{"compound": "YNi₃Si₂", "space_group": "No. 12", "method": "r²SCAN", "density [g/cm3]": 6.39, "formation energy ΔE_cp relative to the most competing phases [meV/atom]": -6, "cohesive energy (E_coh) [eV per atom]": 5.34, "electronic DOS g(E_F) [per eV per atom]": 0.47}
{"compound": "ScPd₅Si", "space_group": "No. 123", "method": "r²SCAN", "⟨q_Bader⟩(Sc) [e]": 1.67, "⟨q_Bader⟩(Pd) [e]": -0.53, "⟨q_Bader⟩(Si) [e]": 0.97}
{"compound": "Cs₃PtO₄", "space_group": "No. 139", "method": "GGA-PBEsol", "enthalpy of formation [eV per atom]": -1.1}
{"compound": "CuAl₃P₂Se₂", "space_group": "No. 115", "method": "r2SCAN shifted to the HSE06 gap", "refractive index for 589 nm light polarised normal to the c axis": 2.74, "refractive index along the c axis at 589 nm": 2.81}
{"compound": "NiRh₃", "space_group": "No. 47", "method": "r²SCAN", "net magnetization [μ_B/atom]": 0.4}
{"compound": "Ga₂O₃", "space_group": "No. 160", "method": "r²SCAN", "cell volume per atom [Å³ per atom]": 10, "experiment": "Ga2O3 (C2/m): volume = 10.44 Å³/atom (273 K, diffraction)"}
{"compound": "SrZnO₂", "space_group": "No. 166", "system": "at 600 K", "method": "r²SCAN", "frequency at which the normalised accumulated lattice thermal conductivity reaches 50% [1/cm]": 58, "frequency at which the normalised accumulated lattice thermal conductivity reaches 90% [1/cm]": 132}
{"compound": "SrPbGeO₄", "space_group": "No. 19", "method": "r²SCAN", "enthalpy of formation [eV per atom]": -2.2}